| formula | symmetry | system | method | remark | result | expt. |
|---|---|---|---|---|---|---|
| Sr6YMn(BO3)6 | No. 2 | (3-10) surface plane, terminated by 2 O over O, from the bulk band edges | HSE | - | surface EA 2.92 eV | - |
| wurtzite GaN | No. 186 | - | PBEsol, for one domain at 0 K | - | absolute c-axis piezoelectric strain coefficient d_33 2.7 pC/N | - |
| pyrite-type RuS2 | No. 205 | - | r²SCAN with spin–orbit coupling | The undoped crystal's own electrons and holes change the coefficient by 10 μV/K or more up to 10¹⁸ per cm³ at 600 K and up to 10¹⁹ at 900 K, and the second set's often at heavier doping and lower temperature too. Those values, of which some even have their sign reversed, hang on the gap, and on giving electrons and holes the same relaxation time. r2SCAN usually makes a gap too narrow. HSE06 gives these bands a gap of 1.72 eV | undoped conductivity σ divided by scattering time τ at 600 K 0.0035 ×10¹⁸ per Ω m s; undoped conductivity σ divided by scattering time τ at 900 K 0.10 ×10¹⁸ per Ω m s | - |
| barium yttrium gold antimonide BaYAu2Sb2 | No. 164 | - | r²SCAN+rVV10 | - | Ba-site V_zz -0.53 ×10²¹ V/m²; electric field gradient asymmetry η at the barium nucleus 0.00; absolute value of the nuclear quadrupole coupling constant of barium 3.01 MHz; highest-frequency Ba NQR line 1.50 MHz; Y-site V_zz 1.92 ×10²¹ V/m²; electric field gradient asymmetry η at the yttrium nucleus 0.00 | - |
| D022 TiAl3 | - | tungsten replacing titanium (W_Ti), sublattice concentration 1/9 | GGA-PBEsol | - | substitution energy E_sub 0.78 eV | - |
| potassium silver gold sulfide K2AgAuS2 | No. 12 | (010) surface plane, slab thickness = 9.5 Å | HSE03 | - | surface EA 2.15 eV | - |
| strontium gadolinium molybdenum oxide Sr2GdMoO6 | No. 14 | - | r²SCAN+U | - | average self-force constant of Sr 104 N/m; average self-force constant of Gd 245 N/m; average self-force constant of Mo 461 N/m; average self-force constant of O 160 N/m | - |
| BaMnGe | P4/nmm | -2% biaxial strain in the (100) plane | PET-OMat-S (machine-learned potential) | - | volume 28.6 Å3/atom | unstrained BaMnGe (P4/nmm): volume = 26.93 Å³/atom (diffraction) |
| Y2Co2IrB6 | Cmmm | - | r²SCAN | - | closest B–B contact distance 1.73 angstrom; first-neighbor distance r(Co–B) 2.15 angstrom; first-neighbor distance r(Ir–B) 2.26 angstrom; first-neighbor distance r(Y–B) 2.73 angstrom | - |
| cesium nickel rhodium fluoride Cs2Ni3RhF12 | No. 166 | - | HSE | - | theoretical band gap in one spin channel 4.56 eV | - |
| Ag2ZnSbS4 | No. 82 | - | r²SCAN | - | product of resistivity and electron mean free path along the least favourable axis 138 ×10⁻¹⁶ Ω m²; degree of transport spin polarisation -42 % | - |
| K4Sr2SiP4 | Cc | - | r²SCAN+rVV10 | - | effective electron mass at 4° to the a* axis 0.30 m0; electron effective mass along b 0.36 m0; conduction-band effective mass at 4° from the c axis 0.56 m0 | - |
| Y3Pd2Zn | P-3m1 | - | r²SCAN | - | Re(ε) at 633 nm -3.8; imaginary relative permittivity (2nk) at 633 nm 7.8 | - |
| CoPtSe4 | C2/m | - | r²SCAN+rVV10 | - | 3d orbital population per Co atom (occupied states) 7.7; DOS-weighted average of E − E_F over occupied Co 3d states -1.60 eV; 5d orbital population per Pt atom (occupied states) 8.4; DOS-weighted average of E − E_F over occupied Pt 5d states -4.02 eV; 4p orbital population per Se atom (occupied states) 4.3; DOS-weighted average of E − E_F over occupied Se 4p states -3.48 eV | - |
| TmAu2 intermetallic | No. 139 | - | vdW-DF2 | - | volume 22.7 Å3/atom | volume = 19.69 Å³/atom (diffraction) |
| Ag3AlS4 | Amm2 | - | GGA-PBEsol | - | volume 21.3 Å3/atom | - |
| WMo3 | C2/m | - | r²SCAN | - | shear modulus G 136 GPa; Young's modulus (Y) 351 GPa; lateral contraction ratio ν 0.29; ρ 12.5 g/cm³; B 285 GPa; A^U 0.17 | - |
| actinium scandium indium sulfide Ac2ScInS6 | No. 14 | - | r²SCAN | - | first-neighbor distance r(Sc–S) 2.54 angstrom; first-neighbor distance r(In–S) 2.58 angstrom; first-neighbor distance r(Ac–S) 2.98 angstrom | - |
| Fr3Rb2(O2)4 | No. 12 | - | r²SCAN+rVV10 | - | enthalpy of formation -0.99 eV per atom | - |
| Ba5Sb2P | No. 15 | - | r²SCAN+rVV10 | - | normalized volume derivative of the magnetic moment, (V/M)(dM/dV) 0.01; B 26.8 GPa | - |
| Rb2Cd3In | Pmma | - | r²SCAN | - | ρ 5.01 g/cm³; energy relative to competing phases 32 meV/atom; cohesive energy (E_coh) 1.29 eV per atom; D(E_F) 0.41 per eV per atom | - |
| RbPSe6 | Pca21 | - | RPBE | it relaxed far from the starting structure | enthalpy of formation -0.33 eV per atom | - |
| WMoTe3Se | No. 156 | - | r²SCAN+rVV10 | - | basal-plane hole effective mass 0.55 m0 | - |
| NdOs2 intermetallic | No. 194 | - | r²SCAN | - | Fermi-level DOS including spin-orbit effects 0.97 per eV per atom | - |
| tetradymite-type Sb2Te2Se | R-3m | - | r²SCAN+rVV10 | - | ρ 6.18 g/cm³; energy relative to competing phases -12 meV/atom; cohesive energy (E_coh) 2.86 eV per atom | - |
| Au (111) contact to ZrSe2 monolayer | - | - | r²SCAN+rVV10 with HSE06 band edges | this method failed a lab check: a barrier's change between two contacts, against spectra | n-type Schottky barrier 0.255 eV; p-type Schottky barrier 0.787 eV | - |
| SrAgSn intermetallic | No. 187 | - | r²SCAN | metallic, and in good metals electrons carry most of the heat | B/G 1.58; v_l 3.60 km s⁻¹; v_t 2.11 km s⁻¹; average sound velocity 2.34 km s⁻¹; Debye characteristic temperature 230 K; κ_min 0.47 W/m-K | - |
| Ba3Au2Sn2 intermetallic | No. 12 | - | r²SCAN | - | free-carrier plasma energy without interband screening 2.52 eV; lowest principal unscreened plasma frequency 1.29 eV; lowest-energy plasmon 9.91 eV; solar-weighted absorptance of an optically thick sample 56 %; visible light transmittance of a 10 nm film 36 %; bandwidth of hyperbolic dispersion 0.10 eV | - |
| Cu3TaTe4 | P-43m | Sb on Te's site, in the growth that favours it most | r²SCAN+rVV10 with HSE06 band edges | - | formation energy ΔE_f with the Fermi level at the center of the bandgap 0.82 eV | - |
| lithium dysprosium yttrium sulfide Li4Dy3YS8 | No. 166 | - | r²SCAN | - | DOS effective mass m_d* of the conduction band 1.1 m0; N_C (300 K) 3e+19 per cm³; energy of the next conduction band above the lowest one 0.00 eV; m_h 0.96 m0; m_h* (DOS) 2.7 m0; effective density of states in the valence band at 300 K 1.1e+20 per cm³ | - |
| mercury zinc tin antimonide HgZnSn2Sb4 | No. 82 | - | PET-OMat-S (machine-learned potential) | - | Hill shear modulus 15.67 GPa; modulus of elasticity (Hill average) 41.08 GPa; c11 47.31 GPa; c12 30.25 GPa; c13 30.24 GPa; c33 49.11 GPa | - |
| Pm-3m AuZn(110) on P63/m PrBr3(10-10) | - | - | r²SCAN+rVV10 | this method failed a lab check: work of separation | interface separation energy 0.329 J m-2 | - |